Calculated properties

orthorhombic BaSrLaInO5(001) surface in Pnma / r2SCAN meta-GGA / surface energy 0.84 J/m2
BiIn2Te4 in P4/nnc / HSE06 + spin-orbit coupling / undoped Seebeck coefficient (600 K) 760 μV/K / undoped Seebeck coefficient (900 K) 525 μV/K
alpha-KB3H8 / r2SCAN meta-GGA / mean on site force constant (K) 23 N/m / mean on site force constant (B) 464 N/m / mean on site force constant (H) 146 N/m
orthorhombic Cs2RbCdF5 in Immm / r2SCAN meta-GGA / electron effective mass 0.49 m_e
orthorhombic RuTa2O7F in Cmmm / r2SCAN meta-GGA / rms displacement at 298 K (Ru, a) 0.055 Å / rms displacement at 298 K (Ru, b) 0.048 Å / rms displacement at 298 K (Ru, c) 0.058 Å / rms displacement at 298 K (Ta, a) 0.058 Å / rms displacement at 298 K (Ta, b) 0.051 Å / rms displacement at 298 K (Ta, c) 0.047 Å
cubic LaCu3Cr4O12 in Im-3 / r2SCAN+U / field gradient's asymmetry (Cr) 0.00 / quadrupole coupling size (Cr) 3.47 MHz / highest NQR line (Cr) 1.74 MHz / field gradient Vzz (O) -8.87 ×10²¹ V/m² / field gradient's asymmetry (O) 0.63 / quadrupole coupling size (O) 5.49 MHz
monoclinic ordered CuTe0.5S1.5 in Cc / r2SCAN meta-GGA / bulk over shear modulus 2.45 / longitudinal sound speed 4.19 km/s / transverse sound speed 2.16 km/s / mean sound speed 2.41 km/s / Debye temperature 264 K / minimum lattice thermal conductivity 0.64 W/(m K)
Pb2LaAgS4 in Cmcm / r2SCAN+rVV10 / nearest neighbours (Ag–S) 2.56 Å / nearest neighbours (Pb–S) 2.82 Å / nearest neighbours (La–S) 2.90 Å
cubic K4CaU3O12 in Im-3m / HSE06 hybrid DFT / electronic permittivity 3.74 / refractive index 1.93 / birefringence 0.000 / reflectance below the gap 0.101 / electronic polarisability 36.3 Å³ per formula unit
monoclinic ordered Bi2Sn0.5Si0.5O5 in Cm / HSE06 hybrid DFT / median energy of the optical transitions 8.108 eV
cubic Co2GaGe in Fm-3m / r2SCAN meta-GGA / formation energy -0.06 eV/atom
tetragonal Rh3CuAl2 in P4/mmm / DFT (PBEsol) / density of states within about 0.2 eV of the Fermi level 0.521 states/eV per atom / shear modulus (Hill average) 101.1 GPa / Young's modulus (Hill average) 261.9 GPa / elastic constant C11 314.9 GPa / elastic constant C12 162.4 GPa / elastic constant C13 165.8 GPa
tetragonal Mn2RhIr9 in P4/mmm / r2SCAN meta-GGA / theoretical band gap with spin-orbit coupling 0.00 eV
TiSi2(021) (Cmcm) on SnS(100) (Pnma) / r2SCAN+rVV10 with HSE06 band edges (remark: this method failed a lab check: a barrier's change between two metals on one substrate) / electron barrier 0.71 eV / hole barrier 0.52 eV
orthorhombic Li4Ba3Sb4 in Immm / HSE06 + spin-orbit coupling / undoped Seebeck coefficient with scattering by density of states (300 K) 30 μV/K / undoped Seebeck coefficient with scattering by density of states (600 K) -26 μV/K / undoped Seebeck coefficient with scattering by density of states (900 K) -55 μV/K
monoclinic Ta2Nb4As3P3 in Cm / PET-OMAD-S (machine-learned potential) / bulk modulus 174 GPa
orthorhombic NbPdGeSi in Pmn21 / HISS / theoretical band gap 0.00 eV
YCoF6 in C2 / r2SCAN+U / shear modulus 17.9 GPa / Young's modulus 47.4 GPa / Poisson ratio 0.33 / density 3.92 g/cm³ / hydrostatic bulk modulus 42.6 GPa / universal anisotropy index 17
hexagonal ordered Mn2In0.5Al0.5C in P-6m2 / r2SCAN meta-GGA / shear modulus 84.6 GPa / Young's modulus 212 GPa / Poisson ratio 0.25 / density 6.61 g/cm³ / hydrostatic bulk modulus 143 GPa / universal anisotropy index 0.14
hexagonal CdS in P63mc, Li-for-Cd substitution, site 2b at 1/3 2/3 0.83 / HSE06 hybrid DFT / transition level above valence band (+1/-1) 0.39 eV / transition level below conduction band (+1/-1) 1.78 eV
amorphous Zr45Si29Ti20Mo6 / r2SCAN meta-GGA (remark: a learned potential made the glass) / harmonic heat capacity (100 K) 0.213 J/(g K) / harmonic heat capacity (150 K) 0.283 J/(g K) / harmonic heat capacity (200 K) 0.320 J/(g K) / harmonic heat capacity (250 K) 0.341 J/(g K) / harmonic heat capacity (300 K) 0.354 J/(g K) / harmonic heat capacity (400 K) 0.367 J/(g K)
tetragonal V2CrB2 in P4/mbm / r2SCAN + spin-orbit coupling / magnetic anisotropy constant -0.19 MJ/m³ / magnetic anisotropy energy -0.055 meV per magnetic atom
Sc5In in P-62m / PET-OMat-S (machine-learned potential) / lowest optical phonon at the zone centre (negative if imaginary) 99.36 cm⁻¹
Cl3F in Cmc21, at 2 GPa / DSH / theoretical band gap 5.95 eV
α-La2WO6, O vacancy, site 2a at 0 0.01 0.54 / r2SCAN with HSE06 band edges (remark: further charges may be stable) / zero phonon line (hole capture at charge +1) 3.25 eV / relaxation energy (hole capture at charge +1) 0.99 eV / mean phonon energy (hole capture at charge +1) 73 meV / lower bound on the Huang Rhys factor (hole capture at charge +1) 13.5 / classical barrier to nonradiative capture (hole capture at charge +1) 1.28 eV / emission peak if radiative (hole capture at charge +1) 2.26 eV
trigonal CsKSeF6 in P312 / r2SCAN meta-GGA / lattice constant a 6.323 Å / lattice constant c 5.876 Å / density 2.979 g/cm³ / mean distance to the nearest neighbour 2.145 Å
tetragonal SnC in P42/mnm, +1% uniaxial strain along [001], other dimensions held / rev-vdW-DF2 / theoretical band gap 0.79 eV
hexagonal Nb4B2SnSb in P-6m2 / DFT (PBEsol) / lowest optical phonon at the zone centre (negative if imaginary) 88.08 cm⁻¹ / resistivity from phonons at 300 K (in the basal plane) 21.04 μΩ cm / resistivity from phonons at 300 K (along c) 23.64 μΩ cm / electron-phonon coupling constant λ 0.246 / electrons' mean free path at 300 K 11.93 nm
orthorhombic BaIrSn2 in Cmcm / r2SCAN meta-GGA / mean interband ε2 from 800 to 2500 nm 22
monoclinic Hf2TeS6 in C2/m, Cl-for-S substitution, site 4i at 0.49 0 0.74 / r2SCAN+rVV10 with HSE06 band edges / transition level above valence band (+1/-1) 1.35 eV / transition level below conduction band (+1/-1) 0.40 eV
orthorhombic Ca2Ag3Al in Fmmm / r2SCAN meta-GGA / electrons per atom (filled shells, Ag 4d) 9.9 / band centre from the Fermi level (filled shells, Ag 4d) -4.96 eV / electrons per atom (filled shells, Al 3p) 3.0 / band centre from the Fermi level (filled shells, Al 3p) -1.87 eV
cubic NdGaO3 in Pm-3m / DFT (PBEsol) / density of states within about 0.2 eV of the Fermi level 1.606 states/eV per atom / spin polarisation near the Fermi level 100 % / largest spin moment on one atom 2.875 μB [measured: NdGaO3 (Pnma): ordered moment 1.1 μB (for Nd, powder neutron diffraction)]